DFT results

- AlGaPSb (space group Pmm2, no. 25): TPSS formation enthalpy -0.3 eV atom⁻¹
- CrB-type molybdenum monoboride: DFT (r2SCAN) mean atomic volume 10 Å³ per atom [expt.: MoB (I41/amd): volume 10.23 Å³/atom (diffraction)]
- BaUO$_4$ (barium uranate) (space group R$\bar{3}$m, no. 166): hybrid DFT (HSE06) theoretical minimum direct energy gap 3.71 eV
- NaSmS2 (space group R-3m): vdW-DF-cx (remark: 4f moments left out) net spin moment 0.0 μ_B/atom
- MnPb$_4$O$_5$ (space group P2$_1$/m, no. 11): r2SCAN+U mean atomic volume 22 Å³ per atom
- TeOF2 (space group Cmcm): DFT (r2SCAN) mean atomic volume 14 Å³ per atom [expt.: TeOF2 (P21): volume 15.07 Å³/atom (diffraction)]
- simple cubic antimony: SCAN (remark: doubtful) D(E) averaged from about 0.2 eV below to about 0.2 eV above E$_F$ 0.471 states/eV per atom
- Cs2RbAu3 (space group Immm): hybrid DFT (HSE06) theoretical band gap 1.4 eV